We ran optB88-vdW on zinc germanate (Zn₂GeO₄) [Cmmm] and found that its volume per atom is 10.9 Å³ per atom. In experiments on Zn2GeO4 (R-3), the volume is 13.41 Å³/atom (diffraction).